formula & symmetry & case & theory & calculated energy band gap [eV] & lab value \\
\hline
Cs2Cu3Te2F & R-3m & - & DFT-PBE & 1.14 & - \\
NaBrO3 & P2_13 & - & DFT-HSE06 & 6.35 & optical gap = 4.85 eV (single crystal, fundamental absorption, indirect transitions, optical absorption) \\
HgGa2O4 & Fd-3m & - & r²SCAN+rVV10 & 1.16 & - \\
BaAl2O4 & Ima2 & - & DFT-r2SCAN & 4.64 & BaAl2O4 (P63): band gap = 5.8 eV (approximate) \\
AgCl & P6_3mc & - & GFN1-xTB (tight binding) & 2.66 & AgCl (phase not stated): band gap = 3.2 eV (50 K) \\
InBi & F-43m & (110) surface, 14.5 Å film & DFT-PBE & 0.00 & - \\
Hf2Ge & I4/mcm & (001) plane strained biaxially by +1.2% & DFT-r2SCAN & 0.00 & unstrained Hf2Ge (I4/mcm): band gap = 0 eV (metallic, no gap) \\
AcPaO4 & C2/c & - & DFT-r2SCAN & 3.41 & - \\
Ba2Cd2As3 & C2/m & - & HSEsol & 0.61 & - \\
NbWHSe4 & P-6m2 & - & DFT-HSE06 & 1.48 & - \\
ScAs & F-43m & - & DFT-HSE06 & 2.35 & ScAs (Fm-3m): band gap = 0 eV (metallic, no gap) \\
WMoSe3Te & P3m1 & - & HSE06@PBE & 0.94 & - \\